Computed values

Compound, Space group, Functional, Result, measured
ZnTe, F-43m, rMS-RPBEl, mean atomic volume 29.2 Å^3/atom, volume 28.22 Å³/atom (diffraction)
Ag2In2GeO6, C2/m, r2SCAN, calculated change in the smallest direct energy gap per unit volumetric strain -1.21 eV; bulk modulus under hydrostatic loading 74.8 GPa, -
NiSb2F12 (nickel hexafluoroantimonate), P-1, HSE06, largest unsigned sphere-projected magnetic moment among nickel sites 1.78 μ_B, -
NbCrTi4Si2C8, Pm, r²SCAN+rVV10, net magnetic moment μ 0.17 μB/atom, -